{"compound": "NiRu3Sb12", "space_group": "R-3, #148", "method": "r²SCAN+rVV10", "nearest-neighbour bond length d(Ni–Sb) [Å]": 2.58, "nearest-neighbour bond length d(Ru–Sb) [Å]": 2.60}
{"compound": "MgAl2SiN4", "space_group": "I-42m, #121", "method": "r²SCAN", "effective mass of conduction electrons within the a–b plane [m0]": 0.38, "m_e*[001] [m0]": 0.45}
{"compound": "K3La2HoTe6", "space_group": "C2/m, #12", "method": "r²SCAN+rVV10", "remark": "4f levels left out", "energy above hull (E_hull) [meV per atom]": 6, "mass density [g cm⁻³]": 4.95, "ΔE_f with SOC [eV per atom]": -1.694}
{"compound": "TiW3", "space_group": "Fm-3m, #225", "method": "LDA", "electronic DOS in a window of about ±0.2 eV centered on the Fermi energy [states/eV per atom]": 0.739, "⟨v_F⟩ [10⁵ m/s]": 6.127}
{"compound": "HfZrAu2Ga2", "space_group": "P-6m2, #187", "method": "r²SCAN", "G-modulus [GPa]": 72.5, "modulus of elasticity in tension [GPa]": 186, "Poisson ratio (ν)": 0.28, "mass density [g cm⁻³]": 12.1, "bulk modulus [GPa]": 139, "universal anisotropy index A^U": 0.17}
{"compound": "molybdenum diphosphide", "space_group": "Cmc21, #36", "system": "under an applied pressure of 3 GPa", "method": "r²SCAN", "lattice constant a [Å]": 3.143, "unit-cell parameter b [Å]": 11.15, "c [Å]": 4.972, "mass density [g cm⁻³]": 6.019, "mean NN distance [Å]": 2.258, "shortest Mo–neighbor distance in the first coordination shell [Å]": 2.471, "experiment": "MoP2 (Cmc21): a = 3.145, b = 11.184, c = 4.984 Å (X-ray powder diffraction, on the paper's own axes)"}
{"compound": "Ca2YMn3O9", "space_group": "Pnma, #62", "method": "r²SCAN+U", "N_3d(E_F) of Ca in states/(eV·Ca atom)": 0.006, "N_4d(E_F) of Y in states/(eV·Y atom)": 0.012, "N_3d(E_F) of Mn in states/(eV·Mn atom)": 0.35, "N_2p(E_F) of O in states/(eV·O atom)": 0.079}
{"compound": "TaC2H6TeCl5", "space_group": "Cmc21, #36", "method": "r²SCAN+rVV10", "mean Bader charge on tantalum atoms [e]": 2.48, "mean Bader charge on carbon atoms [e]": -0.37, "mean Bader charge on hydrogen atoms [e]": 0.08, "mean Bader charge on tellurium atoms [e]": 0.56, "mean Bader charge on chlorine atoms [e]": -0.56}